First-principles data

Al1 Cu2 Ga1 O4 in P-3m1 was studied in HSE06 hybrid DFT, where its theoretical minimum direct energy gap equals 3.90 eV and its theoretical E_gap with SO coupling equals 2.88 eV. As measured, CuAl0.5Ga0.5O2 (alloy, R-3m) has a band gap of 2.84 eV (optical absorption).

C18H18N4NiO6 in P-1 was studied in HSE06 hybrid DFT, where its theoretical minimum direct energy gap equals 3.54 eV.

Within HSE06 hybrid DFT, alabandite (manganese(II) sulfide) (at the r2SCAN geometry) is found to have a theoretical minimum direct energy gap of 3.46 eV.

LiSrBiS3 in P21/m was studied in HSE06 hybrid DFT, where its theoretical minimum direct energy gap equals 2.60 eV, its theoretical E_gap with SO coupling equals 1.88 eV and its theoretical E_g^dir (with SOC) equals 1.92 eV.

Mg2Zn3TeS4 in I-4m2 was studied in HSE06 hybrid DFT, where its theoretical minimum direct energy gap equals 2.30 eV, its crystal density equals 3.64 g/cm³ and its energy relative to competing phases equals 97 meV atom⁻¹.

orthorhombic europium diiodide in Pbca was studied in HSE06 hybrid DFT, where its theoretical minimum direct energy gap equals 3.53 eV and its theoretical E_gap with SO coupling equals 3.24 eV.

Within HSE06 hybrid DFT, barium dititanate (BaTi2O5) in C2 is found to have a theoretical minimum direct energy gap of 4.21 eV and a theoretical E_gap with SO coupling of 3.68 eV. As measured, it has an optical gap of 3.4 eV (roughly, at an unstated temperature, from the optical absorption edge, on a single crystal).

C10H8CoN8O2 in P-1 was studied in HSE06 hybrid DFT, where its theoretical minimum direct energy gap equals 2.98 eV.

orthorhombic perovskite PrRuO3 was studied in r2SCAN meta-GGA (remark: 4f levels left out), where its theoretical minimum direct energy gap equals 0.29 eV.

Within HSE06 hybrid DFT, Ca2 Cl1 I3 in C2/m is found to have a theoretical minimum direct energy gap of 4.91 eV, a theoretical E_gap with SO coupling of 4.45 eV and a theoretical E_g^dir (with SOC) of 4.60 eV.

CsRaLaMoO6 in F-43m was studied in HSE06 hybrid DFT, where its theoretical minimum direct energy gap equals 3.30 eV, its crystal density equals 7.03 g/cm³ and its energy relative to competing phases equals 114 meV atom⁻¹.

Ba1 Ca1 Ge1 in P4/nmm was studied in HSE06 hybrid DFT, where its theoretical minimum direct energy gap equals 0.46 eV, its theoretical E_gap with SO coupling equals 0.39 eV and its theoretical E_g^dir (with SOC) equals 0.39 eV.

Ac1 Ba1 F5 in C2/c was studied in HSE06 hybrid DFT, where its theoretical minimum direct energy gap equals 8.71 eV, its theoretical E_gap with SO coupling equals 8.53 eV and its theoretical E_g^dir (with SOC) equals 8.53 eV.

Cu1 F1 S1 in P-1 was studied in HSE06 hybrid DFT, where its theoretical minimum direct energy gap equals 0.83 eV.

Ba1 Br6 Na1 Tb1 in P-31c was studied in HSE06 hybrid DFT (remark: 4f levels left out), where its theoretical minimum direct energy gap equals 5.69 eV.

Within HSE06 hybrid DFT, Ba1 Mo1 O6 Pd1 in P312 is found to have a theoretical minimum direct energy gap of 2.89 eV and a theoretical E_gap with SO coupling of 2.80 eV.

Within HSE06 hybrid DFT, CH7N3O4S in P21/c is found to have a theoretical minimum direct energy gap of 7.24 eV and a theoretical E_gap with SO coupling of 7.24 eV.

Within r²SCAN0, foordite tin niobate is found to have a theoretical minimum direct energy gap of 3.56 eV.

KLiCdSe2 in P3m1 was studied in HSE06 hybrid DFT, where its theoretical minimum direct energy gap equals 2.10 eV, its theoretical E_gap with SO coupling equals 1.96 eV and its theoretical E_g^dir (with SOC) equals 1.96 eV.

Within GW (G₀W₀@r²SCAN), GaSe in P-6m2 is found to have a theoretical minimum direct energy gap of 2.18 eV, a quasi-particle pole strength at the valence band top of 0.78, a Z_CBM of 0.80, a theoretical E_gap with SO coupling of 2.16 eV and a theoretical E_g^dir (with SOC) of 2.16 eV. Measurements on GaSe (P-6m2) find a smallest direct gap of 2.13 eV (ε, single crystal, 4.2 K, magneto-optical absorption) and a band gap of 2.1 eV (layered bulk, photoluminescence).

Within HSE06 hybrid DFT, Bi2 Ca4 S1 in I4/mmm is found to have a theoretical minimum direct energy gap of 1.13 eV, a theoretical E_gap with SO coupling of 0.64 eV and a theoretical E_g^dir (with SOC) of 0.64 eV.

Within HSE06 hybrid DFT, Na5 O5 Sb1 in C2/m is found to have a theoretical minimum direct energy gap of 3.64 eV.

Within r²SCAN+rVV10, C7H13N3 in P-1 is found to have a theoretical minimum direct energy gap of 4.26 eV.

Within HSE06 hybrid DFT, LiBaBS3 in P21/c is found to have a theoretical minimum direct energy gap of 3.09 eV and a theoretical E_gap with SO coupling of 3.09 eV.

O8 Pu1 Sr1 Te2 in C2/m was studied in HSE06 hybrid DFT, where its theoretical minimum direct energy gap equals 2.99 eV.

C18H14N4O6Zn in P-1 was studied in HSE06 hybrid DFT, where its theoretical minimum direct energy gap equals 2.16 eV and its theoretical E_gap with SO coupling equals 2.14 eV.

La1 Se4 Tl5 in C2/m was studied in r²SCAN+rVV10, where its theoretical minimum direct energy gap equals 1.47 eV and its theoretical E_gap with SO coupling equals 0.53 eV.

BaMo6O10 in Pnma was studied in r²SCAN+U, where its theoretical minimum direct energy gap equals 1.16 eV.

Mn1 S5 Zn4 in Cm was studied in HSE06 hybrid DFT, where its theoretical minimum direct energy gap equals 3.36 eV.

zirconium titanate (ZrTiO4) in P21/c was studied in r2SCAN meta-GGA, where its theoretical minimum direct energy gap equals 2.55 eV. Experimentally, ZrTiO4 (alloy, Pbcn) has a band gap of 3.65 eV (diffuse reflectance at room temperature).

Within HSE06 hybrid DFT, Pu1 Rb3 S6 Sc2 in C2/m is found to have a theoretical minimum direct energy gap of 2.58 eV.

Within HSE06+D3, germanium tetrahydride (GeH4) in P212121 is found to have a theoretical minimum direct energy gap of 7.14 eV, a crystal density of 1.95 g/cm³ and an energy relative to competing phases of 125 meV atom⁻¹.